First-principles data

Ti4Nb2Al3C3 (titanium niobium aluminum carbide) [C2/c] by r2SCAN => atomic volume 14 Å3/atom
Tl2HgCl2 (thallium mercury chloride) [Cmcm] by r2SCAN+rVV10 => atomic volume 28 Å3/atom
Fr2TbAgBr6 (francium terbium silver bromide) [Fm-3m] by r2SCAN+rVV10 => atomic volume 35 Å3/atom
TiReO4 (titanium rhenium oxide) [P2/c] by r2SCAN+rVV10 => atomic volume 10 Å3/atom
NiW0.125Mo0.875O4 [P2/c], random alloy by r2SCAN+U => atomic volume 11 Å3/atom
Mg-Y-Cu compound MgY2Cu2 [P4/mbm] by r2SCAN+D3(BJ) => atomic volume 21 Å3/atom; vs experiment: volume = 21.76 Å³/atom (diffraction)
Pb2CuAuO4 (lead copper gold oxide) [P4/mmm] by HISS => atomic volume 15 Å3/atom
Cu3Cr2F17 (copper chromium fluoride) [P-1] by r2SCAN+U+rVV10 => atomic volume 12 Å3/atom
BaSrCuGe [R3m] by r2SCAN+rVV10 => atomic volume 35 Å3/atom
LiAg2VSe4 (lithium silver vanadium selenide) [I-42m] by r2SCAN+rVV10 => atomic volume 24 Å3/atom
CaTaO2N [Pmc21] by LDA => atomic volume 12 Å3/atom
ordered Ge0.75Si0.25S2 [P-4m2] by r2SCAN+rVV10 => atomic volume 22 Å3/atom